Calculated properties

| compound | space group | system | theory | result | experimental value |
|---|---|---|---|---|---|
| AlBP2 | P-4m2 | at 10 GPa | PET-OMAD-S (machine-learned potential) | directionally averaged lattice thermal conductivity κL at 300 K 90.70 W m-1 K-1; lattice contribution to the thermal conductivity normal to the c axis at 300 K 101.2 W m-1 K-1; κL,c(300 K) 69.75 W m-1 K-1; mean phonon thermal conductivity κph at 300 K, excluding phonon-isotope scattering 91.80 W m-1 K-1 | - |
| LiBaAs | P-6m2 | - | PET-OMAD-S (machine-learned potential) | directionally averaged lattice thermal conductivity κL at 300 K 2.552 W m-1 K-1; lattice contribution to the thermal conductivity normal to the c axis at 300 K 2.432 W m-1 K-1; κL,c(300 K) 2.790 W m-1 K-1; mean phonon thermal conductivity κph at 300 K, excluding phonon-isotope scattering 2.565 W m-1 K-1 | - |
| AlSb | F-43m | - | GGA-PBEsol | directionally averaged lattice thermal conductivity κL at 300 K 39.30 W m-1 K-1; mean phonon thermal conductivity κph at 300 K, excluding phonon-isotope scattering 40.19 W m-1 K-1 | thermal conductivity 0.6 W/(cm K), or 60 W/(m K) (298 K, lattice part) |
| InAlN2 (indium aluminum nitride) | R-3m | - | PET-OMAD-S (machine-learned potential) | directionally averaged lattice thermal conductivity κL at 300 K 10.93 W m-1 K-1; lattice contribution to the thermal conductivity normal to the c axis at 300 K 10.90 W m-1 K-1; κL,c(300 K) 10.98 W m-1 K-1; mean phonon thermal conductivity κph at 300 K, excluding phonon-isotope scattering 10.94 W m-1 K-1 | - |
| zinc-blende CdS | - | under 0.5 GPa pressure | PET-MAD-S 1.6 (machine-learned potential) | directionally averaged lattice thermal conductivity κL at 300 K 14.21 W m-1 K-1; mean phonon thermal conductivity κph at 300 K, excluding phonon-isotope scattering 14.96 W m-1 K-1 | CdS (P63mc) at ambient pressure: thermal conductivity 20 W/(m K) (300 K, approximate) |
| B3 BeTe | - | +1.2% biaxial strain parallel to (110) | PET-MAD-S 1.6 (machine-learned potential) | directionally averaged lattice thermal conductivity κL at 300 K 64.94 W m-1 K-1; mean phonon thermal conductivity κph at 300 K, excluding phonon-isotope scattering 100.4 W m-1 K-1 | - |
| zinc-blende AlAs | - | - | GGA-PBEsol | directionally averaged lattice thermal conductivity κL at 300 K 73.33 W m-1 K-1; mean phonon thermal conductivity κph at 300 K, excluding phonon-isotope scattering 73.33 W m-1 K-1 | thermal conductivity 91 W/(m K) (300 K, handbook value) |
| cubic perovskite BaF3Li | - | under 4 GPa pressure | PET-OMat-S (machine-learned potential) | directionally averaged lattice thermal conductivity κL at 300 K 3.318 W m-1 K-1; mean phonon thermal conductivity κph at 300 K, excluding phonon-isotope scattering 3.336 W m-1 K-1 | - |
| ZnTe (zinc telluride) | R3m | - | PET-OMat-S (machine-learned potential) | directionally averaged lattice thermal conductivity κL at 300 K 13.59 W m-1 K-1; mean phonon thermal conductivity κph at 300 K, excluding phonon-isotope scattering 13.99 W m-1 K-1 | ZnTe (F-43m): thermal conductivity 0.18 W/(cm K) (300 K, lattice part) |
| zinc-blende SZn | - | under 3 GPa pressure | GGA-PBEsol | directionally averaged lattice thermal conductivity κL at 300 K 45.35 W m-1 K-1; mean phonon thermal conductivity κph at 300 K, excluding phonon-isotope scattering 54.37 W m-1 K-1 | SZn (cubic, F-43m): thermal conductivity 27 W/(m K) (single crystal, undoped) |
| rosiaite-type O6PbSb2 | - | - | PET-OMat-S (machine-learned potential) | directionally averaged lattice thermal conductivity κL at 300 K 4.652 W m-1 K-1; lattice contribution to the thermal conductivity normal to the c axis at 300 K 5.947 W m-1 K-1; κL,c(300 K) 2.063 W m-1 K-1; mean phonon thermal conductivity κph at 300 K, excluding phonon-isotope scattering 4.676 W m-1 K-1 | - |
| ZnO | F-43m | - | PET-OMAD-S+D3(BJ) (machine-learned potential) | directionally averaged lattice thermal conductivity κL at 300 K 49.30 W m-1 K-1; mean phonon thermal conductivity κph at 300 K, excluding phonon-isotope scattering 55.06 W m-1 K-1 | ZnO (P63mc): thermal conductivity 60 W/(m K) (ceramic, 298 K, 0.5% porosity) |
| Na7LiSe4 (sodium lithium selenide) | P-43m | - | GGA-PBEsol | directionally averaged lattice thermal conductivity κL at 300 K 2.022 W m-1 K-1; mean phonon thermal conductivity κph at 300 K, excluding phonon-isotope scattering 2.030 W m-1 K-1 | - |
| calcite-type CMgO3 | - | under 6 GPa pressure | PET-MAD-S 1.6 (machine-learned potential) | directionally averaged lattice thermal conductivity κL at 300 K 22.62 W m-1 K-1; lattice contribution to the thermal conductivity normal to the c axis at 300 K 22.07 W m-1 K-1; κL,c(300 K) 23.74 W m-1 K-1; mean phonon thermal conductivity κph at 300 K, excluding phonon-isotope scattering 23.15 W m-1 K-1 | CMgO3 (R-3c): thermal conductivity 7.95 W/(m K) (polycrystal, 99% dense, 308 K, measured on a machined disk); CMgO3 (magnesite, R-3c) at ambient pressure: thermal conductivity 5.83 W/(m K) (polycrystal, 298 K, average over crystal orientations), thermal conductivity 5.83 W/(m K) (polycrystal, 298 K) |
| half-Heusler HfNiSn | - | under 12 GPa pressure | PET-OMAD-S (machine-learned potential) | directionally averaged lattice thermal conductivity κL at 300 K 22.20 W m-1 K-1; mean phonon thermal conductivity κph at 300 K, excluding phonon-isotope scattering 22.71 W m-1 K-1 | HfNiSn (half-Heusler, MgAgAs type, F-43m) at ambient pressure: thermal conductivity 7 W/(m K) (298 K) |
| naquite (FeSi) | - | under 6 GPa pressure | PET-OMAD-S (machine-learned potential) | directionally averaged lattice thermal conductivity κL at 300 K 18.31 W m-1 K-1; mean phonon thermal conductivity κph at 300 K, excluding phonon-isotope scattering 18.57 W m-1 K-1 | FeSi (P213) at ambient pressure: thermal conductivity 10 W/(m K) (298 K) |